DFT results

Cd2Mg6S5Te3 in P3m1 by r2SCAN meta-GGA → calculated min. direct gap 0.981 eV
Sn3S4Se2 in C2/m by rev-vdW-DF2 → calculated min. direct gap 0.732 eV
Pb4SSeTe2 in P3m1, fixed Hg4SSeTe2 cell by HSE06 hybrid DFT → calculated min. direct gap 0.576 eV
BeMgGe2P4 in I-4, fixed BeCdGe2P4 cell by HSE06 hybrid DFT → calculated min. direct gap 2.052 eV
cesium rubidium zinc phosphide (CsRbZn2P2) in P-3m1 by GW (G₀W₀@r2SCAN) → calculated min. direct gap 1.554 eV
P2OS2 in Cmc21, fixed As2OS2 cell by GGA-PBEsol → calculated min. direct gap 0.789 eV
sodium copper zirconium sulfide (Na2Cu2ZrS4) in C2/m, (010) surface, 3.7 Å thick by HSE12s → calculated min. direct gap 3.362 eV
TeO2 in Fdd2 by DD-r2SCANH → calculated min. direct gap 5.697 eV [experiment: TeO2 (alpha-TeO2 (paratellurite), P41212): smallest direct gap 3.79 eV (powder, diffuse reflectance spectroscopy)]
ScBN2 in C2/m by r2SCAN meta-GGA (remark: doubtful: the gap is so narrow that the bands may be crossed or inverted) → calculated min. direct gap 0.151 eV
Ge2Sn2S5Se3 in P3m1, pressurized to 2 GPa by HSE12 → calculated min. direct gap 1.645 eV
ordered CdSe0.6Te0.4 in Imm2, +0.8% (010) biaxial strain by HLE17 → calculated min. direct gap 1.248 eV [experiment: CdSe0.6Te0.4 (hexagonal, P63mc): band gap 1.55 eV (film, optical absorption)]
GeTe2 in P41212 by evGW@r2SCAN → calculated min. direct gap 1.866 eV